Rb has an electron affinity of 47 kJ/mol. Sr has an electron affinity of 5.0 kJ/mol. Tables give the electron affinity of Y as 30 kJ/mol. What is the electron affinity of Zr? It is 42 kJ/mol.